Simulation summary

- Ag5Pt2 (I4/mmm): LDA (remark: doubtful: it includes the strain energy of another functional's geometry) ΔE_f 0.03 eV per atom
- CsGaTiO4 (Pna21): HSE06 ΔE_f -2.52 eV per atom
- Ba7Bi4O (C2/m): r2SCAN+rVV10 ΔE_f -1.39 eV per atom
- La3Cu2CoO9 (P-3m1): r2SCAN+U ΔE_f -2.38 eV per atom
- trithiazyl trifluoride (N3S3F3) (R-3): r2SCAN+rVV10 ΔE_f -0.39 eV per atom
- NbNi3 (P63/mmc): MS-PBEl (remark: doubtful: it includes the strain energy of another functional's geometry) ΔE_f -0.29 eV per atom; vs measured: NbNi3 (Pmmn): formation enthalpy -130 kJ/mol (by calorimetry)
- hafnium pentatelluride (HfTe5) (Cmcm): r2SCAN+D4 ΔE_f -0.51 eV per atom
- sodium pyrosilicate (Na6Si2O7) (C2/m): r2SCAN ΔE_f -2.30 eV per atom; vs measured: Na6Si2O7 (phase not stated): formation enthalpy -3632 kJ/mol (298 K)
- PtAsTe (P213): r2SCAN ΔE_f -0.38 eV per atom
- half-Heusler LiInSn: r2SCAN ΔE_f -0.27 eV per atom
- Nb2RuPd (P4/mmm): r2SCAN ΔE_f -0.23 eV per atom
- Pb2CGe (P63mc): N12 ΔE_f 1.14 eV per atom
- C14H15NO (Pc): r2SCAN+rVV10 ΔE_f -0.13 eV per atom
- Sc2Si3Ge (R-3m): HSE06 ΔE_f -0.22 eV per atom
- Nb5Ga3 (I4/mcm): PBEsol ΔE_f -0.37 eV per atom; vs measured: formation enthalpy -0.275 eV per atom (by direct synthesis calorimetry)
- Mn2Pd3Al (P4mm): PET-OMat-S (machine-learned potential) ΔE_f -0.35 eV per atom
- NbCo2Ge (Fm-3m): LDA ΔE_f -0.28 eV per atom
- Y2Co4Si3P (P4mm): r2SCAN ΔE_f -0.84 eV per atom
- BaPt3Ge2 (C2/m): r2SCAN ΔE_f -0.70 eV per atom
- Ca3Hf2ZrN6 (C2/m): r2SCAN ΔE_f -1.80 eV per atom
- Na4CuI5 (R-3m): PBEsol ΔE_f -1.12 eV per atom
- Rh2AuZn3 (Cmmm): SevenNet-l3i5 (machine-learned potential) ΔE_f -0.38 eV per atom
- V2CSn MAX phase: mBEEF ΔE_f -0.37 eV per atom
- YbIrF6 (Fm-3m): r2SCAN ΔE_f -2.77 eV per atom
- Ba2CeRuO6 (Fm-3m): r2SCAN ΔE_f -2.75 eV per atom
- TmAu2 (I4/mmm): BLYP ΔE_f -0.97 eV per atom
- V4O9 (Pnma): r2SCAN+U ΔE_f -2.37 eV per atom
- CsCu2I3 (Cmcm): r2SCAN+rVV10 ΔE_f -0.73 eV per atom
- MgNiRuGe (F-43m): r2SCAN ΔE_f -0.21 eV per atom
- MgPt2Al9 (I41/amd): r2SCAN ΔE_f -0.40 eV per atom
- Hf2MoAg (P4/mmm): r2SCAN ΔE_f -0.10 eV per atom
- white P (P-1): r2SCAN+rVV10 ΔE_f 0.17 eV per atom; vs measured: P (red): formation enthalpy -18.4 kJ/mol (298 K)